Researchers measured FeSb2 (Pnnm, Z = 2, powder X-ray diffraction) and found that its cell volume is 121.9 Å³.

Researchers measured NdS (Fm-3m, Z = 4, diffraction) and found that its cell volume is 185.3 Å³.

Researchers measured Cu5Gd (CaCu5 type, P6/mmm, Z = 1) and found that its cell volume is 89.92 Å³.

When CuC6O4N8H4 (P-1, 23 atoms per cell, 123 K, diffraction) is measured, the cell volume is 252.2 Å³.

When Hg3AsS4Cl (hexagonal, P63mc, 18 atoms per cell) is measured, the cell volume is 432.9 Å³.

When ZnS (12R, R3m, hexagonal axes, 24 atoms per cell) is measured, the cell volume is 473.1 Å³.

Researchers measured K2S (Fm-3m, Z = 4, diffraction) and found that its cell volume is 403.7 Å³.

Researchers measured NpPd3 (Pm-3m, 4 atoms per cell, diffraction) and found that its cell volume is 68.67 Å³.

Researchers measured AgHg3As2Cl3 (C2/c, 108 atoms per cell, diffraction) and found that its cell volume is 2733 Å³.

When Ti3SnC2 (P63/mmc, Z = 2, polycrystal) is measured, the cell volume is 158.6 Å³.

When KY3F10 (KY3F10 type, Fm-3m, 112 atoms per cell) is measured, the cell volume is 1538 Å³.

Researchers measured TiFeO3 (R-3, hexagonal axes, Z = 6, powder X-ray diffraction) and found that its cell volume is 315.4 Å³.

When NbC (Fm-3m, Z = 4, diffraction) is measured, the cell volume is 89.26 Å³.

When Cr2GaN (211 MAX phase, P63/mmc, 8 atoms per cell) is measured, the cell volume is 91.41 Å³.

Researchers measured ErSnAu (F-43m, 12 atoms per cell, diffraction) and found that its cell volume is 288.3 Å³.

Researchers measured RbCrH4C4O10 (C2/m, Z = 2, 293 K, diffraction) and found that its cell volume is 488.8 Å³.